DFT (r2SCAN) predicts that Ba2Ca3Al5Sn (P-6m2) has an elastic constant (C11) of 77.5 GPa, an elastic constant (C12) of 27.2 GPa, an elastic constant (C13) of 20.9 GPa, an elastic constant (C33) of 63.0 GPa and an elastic constant (C44) of 28.7 GPa.
r2SCAN+rVV10 predicts that the (101) CuIrTe₂ surface (Pnnm) has a surface energy of 0.70 J/m².
MACE-MPA-0+D3(BJ) (machine-learned potential) gives Mg₃Hf₂ZrIr₃In₃ (Imm2) a shear modulus (Hill average) of 60.52 GPa, a Young's modulus (Hill average) of 161.6 GPa, a highest zone-centre vibration of the computed cell of 323.6 cm⁻¹, an energy of mixing from MgZrIrIn and MgHfIrIn in the F-43m structure of -1.918 meV/atom, a Poisson's ratio (Hill average) of 0.335 and a longitudinal speed of sound in a polycrystal of 4.619 km/s.
DFT (r2SCAN) predicts that YTi₄Co₅ (P4/mmm) has a plasma frequency of 3.45 eV, a rms Fermi velocity of 3.59 ×10⁵ m/s, a resistivity times mean free path of 16.0 ×10⁻¹⁶ Ω m², a lowest plasma frequency of 2.78 eV, a highest plasma frequency of 3.73 eV and a resistivity times mean free path along best axis of 14.1 ×10⁻¹⁶ Ω m².
r2SCAN+rVV10 predicts that orthorhombic AuSn₄(001) on a monoclinic AlGa₃N₄(010) [wurtzite (11-20)] substrate (remark: this method failed a lab check: work of separation) has a work of separation of 1.34 J/m².
r2SCAN+rVV10 predicts that C₃₀H₃₀O₆S₂ (C2) has an electron density of states mass of 6.6 m_e, an effective density of conduction states at 300 K of 4.3e+20 per cm³, a distance to the next conduction band of 0.01 eV, a hole mass of 11 m_e, a hole density of states mass of 12 m_e and an effective density of valence states at 300 K of 9.9e+20 per cm³.
r2SCAN+rVV10 predicts that cubic BaS(100) on a trigonal CaMg₂N₂(0001) substrate has a work of separation of 0.501 J/m², a shortest distance across of 2.70 Å and an interface dipole of -0.662 eV.
GFN1-xTB (tight binding) predicts that PbGe7 (I-42m) has a lowest optical phonon at the zone centre (negative if imaginary) of 46.45 cm⁻¹.
r2SCAN+rVV10 predicts that CH₄CsN₃ (Pnma) has a nearest neighbours (N–H) of 1.02 Å, a nearest neighbours (C–N) of 1.34 Å and a nearest neighbours (Cs–C) of 3.22 Å.
r2SCAN+rVV10 with HSE06 band edges predicts that monolayer h-BN in contact with RuO₂(110) has an electron barrier of 4.275 eV and a hole barrier of 1.346 eV.
DFT (r2SCAN) predicts that CaAg₂Si₂ (P4/nmm) has an electrons per atom (filled shells, Ag 4d) of 9.7, a band centre from the Fermi level (filled shells, Ag 4d) of -5.62 eV, an electrons per atom (filled shells, Si 3p) of 3.4 and a band centre from the Fermi level (filled shells, Si 3p) of -2.94 eV.
EAM (force field) gives Cu₂Co₂PtNi (P4/mmm) (+1% biaxial strain in the (001) plane, other dimensions held) a lowest optical phonon at the zone centre (negative if imaginary) of 75.49 cm⁻¹.
r2SCAN+U gives Magnéli phase Ti₈O₁₅ a volume of 10.6 Å³ per atom. As measured, it has a volume of 10.52 Å³/atom (diffraction).
rVV10 predicts that a two-dimensional structure of Sn₂Te₃ (R-3m) (2 layers) (remark: doubtful) has a cleavage energy of 0.50 J/m².
DFT (r2SCAN) gives AgZnF3 (Pm-3m) a r2SCAN gap without the coupling of 2.04 eV.
r2SCAN+U predicts that CaCrP₂O₇ (P-1) has an electron density of states mass of 16 m_e, an effective density of conduction states at 300 K of 1.6e+21 per cm³, a distance to the next conduction band of its spin of 0.19 eV, a hole density of states mass of 18 m_e, an effective density of valence states at 300 K of 2e+21 per cm³ and a distance to the next valence band of its spin of 0.00 eV.
r2SCAN with HSE06 band edges gives an interstitial H atom in half-Heusler TaCoSn (F-43m) (in the growth that favours it most) a formation energy with Fermi level in mid gap of 0.92 eV.
DFT (r2SCAN) predicts that CoGa₂Se₄ (I-4) (at 600 K) has a lattice thermal conductivity within one 100 nm grain (a) of 2.6 W/(m K), a lattice thermal conductivity within one 100 nm grain (b) of 2.6 W/(m K) and a lattice thermal conductivity within one 100 nm grain (c) of 3.4 W/(m K).
DFT (r2SCAN) gives Zn₃Sb₂ (P-42₁m) a bulk modulus of 52 GPa.
r2SCAN+U gives BaVO₃ (P1) a vibrational free energy (50 K) of 59 meV/atom, a vibrational free energy (100 K) of 57 meV/atom, a vibrational free energy (200 K) of 46 meV/atom, a vibrational free energy (298 K) of 28 meV/atom, a vibrational free energy (600 K) of -67 meV/atom and a vibrational free energy (1000 K) of -249 meV/atom.
r2SCAN+rVV10 with HSE06 band edges predicts that the O self-interstitial in ZrMo₂O₈ (C2/m) has an emission width at 300 K (electron capture at charge +1) of 0.80 eV.
HLE16 gives Lu2AsPO8 (I-4m2) a hole mass (harmonic mean over directions) of 4.736 m_e.
r2SCAN+rVV10 gives NdTiTe₃ (P2₁/m) (remark: 4f moments left out) a largest atomic moment of 1.14 μB, a magnetisation of 0.01 T, a size of the spin polarisation at Fermi level of 50 % and a lead of parallel spins over the best other order of -57 meV per magnetic atom.
r2SCAN+rVV10 predicts that Ta₀.₈₉Sc₀.₁₁Ox glass (remark: a learned potential made the glass; this method failed its lab check; its conductivities tend to be low) has a Allen-Feldman thermal conductivity (600 K) of 0.796 W/(m K).
r2SCAN+rVV10 predicts that Na₂SrThTe₄ (P2/m) has an energy above hull of 21 meV/atom, a cohesive energy of 4.08 eV/atom, a density of 5.35 g/cm³ and a formation energy with spin-orbit coupling of -1.500 eV/atom.
DFT (r2SCAN) gives the (102) FeAl surface (P4/mmm) a work function of 4.39 eV.
r2SCAN with HSE06 band edges predicts that O substituting for F in Ba₄La₃F₁₇ (P1) (site 1a at 0.06 0.29 0.96) has a transition level above valence band (+1/0) of 1.50 eV, a transition level below conduction band (+1/0) of 6.77 eV, a transition level above valence band (0/-1) of 3.05 eV and a transition level below conduction band (0/-1) of 5.22 eV.
MACE-MPA-0+D3(BJ) (machine-learned potential) gives HgZnSeTe (P1) (P1 order with 58% unlike pairs) a bulk modulus of 48 GPa.
hybrid DFT (HSE06) gives Rb₂TcBr₆ (Fm-3m) a theoretical band gap of 2.59 eV.
DFT (r2SCAN) predicts that WO₃ (Pbcn) (at 3 GPa) has a lowest optical phonon at the zone centre (negative if imaginary) of -63.50 cm⁻¹.
DFT (r2SCAN) gives IrAg₂Zn₅ (I4/mmm) a states at the Fermi level per eV per atom of its element (Ir 5d) of 0.49, a states at the Fermi level per eV per atom of its element (Ag 4d) of 0.032 and a states at the Fermi level per eV per atom of its element (Zn 3d) of 0.007.
hybrid DFT (HSE06) predicts that TaMo₆ (R-3m) (+2% biaxial strain in the (0001) plane) has a density of states within about 0.2 eV of the Fermi level of 0.345 states/eV per atom, an energy relative to the unstrained cell of 17.13 meV/atom and a mean in-plane stress, positive in tension of 8.712 GPa.